First-principles data

## Ti2Si3 (titanium silicide) in Fmmm
r2SCAN results
shear modulus: 103 GPa
Young's modulus: 247 GPa
Poisson ratio: 0.20
density: 4.08 g/cm³
hydrostatic bulk modulus: 136 GPa
universal anisotropy index: 0.24

## Tl4CdNb2O8 in C2
r²SCAN with independent particles and HSE06's gap, at 589 nm results
birefringence at 589 nm, if that lies below the direct gap: 0.142
refractive index at 589 nm, if that lies below the direct gap: 2.16

## a-As0.51Se0.49
HSE06 results
remark: a learned potential made the glass
theoretical gap without tail states: 2.086 eV

## Ba3Ge2B6O16 in P-1, at 300 K
r2SCAN results
lattice thermal conductivity (a): 2.3 W/(m K)
lattice thermal conductivity (b): 1.2 W/(m K)
lattice thermal conductivity (c): 2.2 W/(m K)

## Sr2CrSnO6 (strontium chromium tin oxide) in P4/mmm
r²SCAN+U results
sizes of spin moments (with spin-orbit coupling, Cr): 1.66 μB

## KGaBr3 in P21/m
r²SCAN+rVV10 results
energy above hull: 31 meV/atom
cohesive energy: 3.01 eV/atom
density: 3.18 g/cm³

## hexagonal Laves phase YOs2
r2SCAN results
states at the Fermi level: 1.00 per eV per atom

## Ba2BiInSe5 (barium bismuth indium selenide) in Cmc21
LAK results
volume: 32.6 Å³/atom
experiment: volume 30.29 Å³/atom (293 K, diffraction)

## half-Heusler LiMgBi, (3 3 1) surface
r2SCAN results
surface energy: 0.48 J/m2

## AcCrGeO6 in P-31c
r²SCAN+U results
nearest neighbours (Cr–O): 1.86 Å
nearest neighbours (Ge–O): 1.88 Å
nearest neighbours (Ac–O): 2.54 Å

## C18H12CrN3O2 in P-1
r²SCAN+rVV10 results
electrons per atom (filled shells, C 2p): 2.7
band centre from the valence band top (filled shells, C 2p): -5.48 eV
electrons per atom (filled shells, O 2p): 4.7
band centre from the valence band top (filled shells, O 2p): -4.32 eV

## GaGeMoO6 in P42nm
r²SCAN+U results
formation energy: -2.00 eV/atom

## Pb2(PO4)I in P21/c
HSE06 results
theoretical band gap: 3.76 eV

## Sc2Pt4InSi (scandium platinum indium silicide) in Amm2
r2SCAN results
states at Fermi level with spin-orbit coupling: 0.24 per eV per atom

## 2H-CuCrO2
PBEsol+SOC results
largest spin moment on one atom: 2.816 μB
largest orbital moment on one atom, in size: 0.030 μB
experiment: CuCrO2 (R-3m): ordered moment 2.8 μB (for Cr, give or take 0.2, the largest moment of an elliptical helix, at 5 K, by neutron diffraction, on a single crystal)

## YMgScSe4 (yttrium magnesium scandium selenide) in Imma
r²SCAN+rVV10 results
highest phonon frequency: 312 cm-1
highest longitudinal phonon frequency at gamma: 312 cm-1
mean phonon frequency: 161 cm-1
Debye temperature of the mean phonon frequency: 309 K
widest phonon gap: 0 cm-1
zero point energy: 30.0 meV/atom

## Rb2NiAs2 (rubidium nickel arsenide) in Cmcm
HSE06 with spin-orbit coupling results
theoretical band gap: 1.55 eV

## Zr4RuCu in Cmmm, +1% biaxial strain in the (100) plane, other dimensions held
r2SCAN results
lowest optical phonon at the zone centre (negative if imaginary): 93.93 cm⁻¹

## La-Pd-Ag-Ga compound La2Pd4AgGa3 in P-4m2
r2SCAN results
elastic constant (C11): 118 GPa
elastic constant (C12): 80.7 GPa
elastic constant (C13): 107 GPa
elastic constant (C33): 118 GPa
elastic constant (C44): 28.9 GPa
elastic constant (C66): 8.9 GPa

## CoAl/GaAs(100) interface
r2SCAN results
interface energy: 1.19 J/m²

## Ba-Sr-Ca-Ni compound BaSr2CaNi in P4/mmm
r2SCAN results
remark: metallic, and in good metals electrons carry most of the heat
bulk over shear modulus: 1.76
longitudinal sound speed: 3.20 km/s
transverse sound speed: 1.82 km/s
mean sound speed: 2.02 km/s
Debye temperature: 173 K
minimum lattice thermal conductivity: 0.31 W/(m K)

## I-4 ZnAl2Se4(001) covered by Pm-3m Ni3Si(100)
r²SCAN+rVV10 results
remark: this method failed a lab check: work of separation
work of separation: 1.74 J/m²

## K3BeF5 (potassium beryllium fluoride) in I4/mcm
r2SCAN results
elastic constant (C11): 53.7 GPa
elastic constant (C12): 23.3 GPa
elastic constant (C13): 27.5 GPa
elastic constant (C33): 66.5 GPa
elastic constant (C44): 24.8 GPa
elastic constant (C66): 23.5 GPa

## MgIrGe2 (magnesium iridium germanide) in Cmcm
r2SCAN results
mean interband ε2 from 800 to 2500 nm: 25

## MgBeMn2Al4Mo3O16 in P3m1, temperature: 300, mass of: Al, mass: 69.7
Boltzmann equation in r²SCAN, with Al's mass set to 69.7 results
mean width of the phonons, as a share of their frequency, at 300 K by the Boltzmann equation in r2SCAN, with one element's mass changed: 1.16 %
share of the lattice thermal conductivity that is tunnelling between modes at 300 K by the Boltzmann equation in r2SCAN, with one element's mass changed: 3.00 %
share of the heat-carrying phonons' scattering that is by four-phonon collisions at 300 K by the Boltzmann equation in r2SCAN, with one element's mass changed: 3.3 %
free path beyond which half of the heat is carried at 300 K by the Boltzmann equation in r2SCAN, with one element's mass changed: 108.3 nm

## LiNiN (lithium nickel nitride) in Pmc21
r2SCAN results
net magnetic moment: 0.00 μB/atom

## W-Ir-Al compound WIr2Al, slab model of the (110) surface, ca. 10 Å thick, outermost aluminum exchanged for nickel
PBEsol results
density of states within about 0.2 eV of the Fermi level: 0.759 states/eV per atom

## monoclinic HfO2, V_O–C_O complex
PBE0 results
remark: C_O–v_O(+6) may not be converged
binding energy (positive if they attract) (C_O(+4) + v_O(+2) → C_O–v_O(+6)): -0.63 eV

## F-43m AlAs(110) on Fm-3m PbSe(100)
r²SCAN+rVV10 results
work of separation: 0.485 J/m²
shortest distance across: 2.42 Å
interface dipole: 1.14 eV

## TbVO2(SeO3)2 in P21/m
r2SCAN results
hole mass (along b): 0.59 m_e
hole mass (along a): 1.0 m_e

## Pm-3m TiIr3(110) on a Fm-3m CdF2(110) substrate
r²SCAN+rVV10 with HSE06 band edges results
remark: this method failed a lab check: a barrier's change between two metals on one substrate
electron barrier: 1.53 eV
hole barrier: 3.69 eV

## Mg-Cu-Au compound Mg3CuAu2 in Cmmm
r2SCAN results
states at the Fermi level per eV per atom of its element (Cu 3d): 0.061
states at the Fermi level per eV per atom of its element (Au 5d): 0.045